Computed values

Formula & Space group & Functional & Volume [Å³ per atom] & experimental value \\
\hline
cuprous bromide (CuBr) & P6₃/mmc, hexagonal & r2SCAN & 22.3 & CuBr (F-43m): volume = 23.09 Å³/atom (diffraction) \\
AgCa₂Pt₃ & R3̄m, rhombohedral & r2SCAN & 19.2 & - \\